Simulation summary

According to HSE06, KAlGeO4 (P63) has a theoretical VBM–CBM gap of 5.70 eV. At the HSE06 level, a (100) slab of LaPt2ZnSi (P4/nmm) (8.4 Å thick layer) shows a density of states N(E) averaged over approximately EF ± 0.2 eV of 0.496 states/eV per atom. According to r2SCAN, HoCoGe (Pnma) has a bulk modulus B0 of 86 GPa. At the r2SCAN level, a (12-32) slab of Sr3MoO6 (R-3) (remark: on (12−32), C next to Sr, H to O and Sr) shows an energy barrier for dissociating gaseous CH4 on the surface (r²SCAN) of 0.31 eV, an activation barrier Ea for CH4(ads) dissociation calculated with the r2SCAN functional of 0.53 eV and a CH4 dissociation TS energy (r2SCAN) of 0.31 eV. According to r2SCAN, the (100) surface of Ni3Ge2 (Pmma) (ending in NiGe2 over 2 Ni) has an electron work function of 4.43 eV. At the r2SCAN level, scheelite lutetium orthoniobate (I41/a) (remark: elastically unstable) shows an elastic stiffness C11 of 292 GPa, an elastic stiffness C12 of 132 GPa, an elastic stiffness C13 of 76.6 GPa, an elastic stiffness C33 of 239 GPa, an elastic stiffness C44 of 38.4 GPa and an elastic stiffness C66 of 0.4 GPa. According to r2SCAN, Ta4GeC2 (Cmcm) has a shear modulus G of 105 GPa, an E-modulus of 278 GPa, a lateral contraction ratio ν of 0.32, a ρ_calc of 14.2 g cm⁻³, a B of 255 GPa and an elastic anisotropy index Aᵁ of 1.1. At the r2SCAN level, BaPr2In2O7 (P42/mnm) (remark: 4f levels left out) shows a hull distance of 0.0 meV/atom and a ρ_calc of 6.96 g cm⁻³. According to r2SCAN, the (118) surface of Pt5Cu3P2 (I4/mmm) has an electron work function of 5.21 eV. At the r2SCAN + spin-orbit coupling level, NaLi5Sn4 (R3m) (remark: The undoped crystal's own electrons and holes change the coefficient by 10 μV/K or more up to 10²¹ per cm³ at 300 K, up to 10²¹ at 600 K and up to 10²¹ at 900 K, and the second set's often at heavier doping and lower temperature too. Those values, of which some even have their sign reversed, hang on the overlap, and on giving electrons and holes the same relaxation time. r2SCAN can close a real gap. HSE06 gives these bands no gap) shows a relaxation-time-normalized electrical conductivity of the undoped crystal at 300 K of 150 ×10¹⁸ per Ω m s, a relaxation-time-normalized electrical conductivity of the undoped crystal at 600 K of 150 ×10¹⁸ per Ω m s and a relaxation-time-normalized electrical conductivity of the undoped crystal at 900 K of 150 ×10¹⁸ per Ω m s. According to r2SCAN+rVV10, Ca2Au2Bi (P4/mbm) has a theoretical VBM–CBM gap of 0.00 eV. At the HSE06 + spin-orbit coupling level, Zn0.5625Cd0.4375S0.75Te0.25/Ge on GaAs(110) (remark: this method failed a lab check: barrier for electrons) shows an electron barrier from Zn0.5625Cd0.4375S0.75Te0.25 into Ge of 0.167 eV. At the r2SCAN+rVV10 level, C26H24CuN6O6 (P-1) shows a theoretical VBM–CBM gap of 1.82 eV. According to r2SCAN, IrCu3 (I4132) (remark: the magnetic order is undecided) has a largest local moment of 0.30 μB, a magnetization of 0.08 T, an absolute value of the spin polarization at EF of 2 % and an E(lowest non-FM order) − E(FM) of 2 meV per magnetic atom. At the r2SCAN level, NbO-type molybdenum mononitride shows a mean atomic volume of 11.4 Å3/atom. In the lab, MoN (P63mc) shows a volume of 10.01 Å³/atom (diffraction). At the DD-RSH-CAM+SOC level, InBr2I (P63/mmc) shows a theoretical lowest direct band-gap energy E_dir of 2.742 eV. At the phonons at Γ and the response to a field (r2SCAN+rVV10) level, chalcopyrite silver gallium ditelluride (temperature: 600, bands: hse06, carriers: electrons, doping: 19) shows a zero-frequency dielectric constant ε(0) given to AMSET of 12.0 and an effective polar optical phonon energy of 23 meV. At the r2SCAN level, YNi2P2 (I4/mmm) shows an electron-phonon interaction constant λel-ph of 0.28, a proportion of the total e-ph coupling strength λ carried by the three lowest-lying branches of 29 %, a SC transition temperature (Tc) of 0.00 K, an anisotropic Tc of 0.00 K, a phonon-enhanced Sommerfeld coefficient of 4.9 mJ/(K² mol of formula units) and a spin-summed density of states at the Fermi energy of 0.32 per eV per atom. According to r2SCAN, AcPdRuO6 (P-31c) has a magnitude of the Ru spin magnetic moment with spin-orbit coupling of 1.52 μB. According to r2SCAN + spin-orbit coupling, C10H18N8O14U (P-1) has a SOC-induced valence-band spin splitting of 0.00 meV, a valence-band spin-splitting coefficient α of 0.00 eV Å, a conduction-electron spin splitting of 0.00 meV and a SOC-induced spin-splitting parameter α (conduction band) of 0.00 eV Å. At the a model fitted to full electron-phonon transport (PBEsol, on bands fitted to HSE06's, with spin-orbit coupling) level, 2H-tungsten(IV) sulfide (P63/mmc) shows an n-type PF_max (averaged over directions, model fitted to full electron-phonon matrix elements) of 43 μW/(cm K²). At the r2SCAN+rVV10 with HSE06 band edges level, As-site O in Ba3As14 (P21/c) (Wyckoff position 4e at (0.39, 0.56, 0.82)) shows a (+/0) donor level above the valence band of 0.73 eV, a donor ionization energy (+/0) of 1.02 eV, an acceptor ionization energy (0/-) of 0.85 eV and a (0/-) acceptor level below the conduction band of 0.91 eV. At the r2SCAN+rVV10 level, CsBaTmCl6 (P-31c) shows a shortest Tm–Cl bond length of 2.60 Å, a shortest Ba–Cl bond length of 3.06 Å and a shortest Cs–Cl bond length of 3.41 Å. At the r2SCAN and r2SCAN+rVV10 level, AgAlP2Se6 (C2) (remark: signs depend on the cell's orientation) shows a r12 (ionic) of 0.29 pm/V, a r61 (ionic) of 0.30 pm/V, a r22 (ionic) of -0.19 pm/V, a r32 (ionic) of 0.33 pm/V, a r43 (ionic) of 0.04 pm/V and a r41 (ionic) of 0.14 pm/V.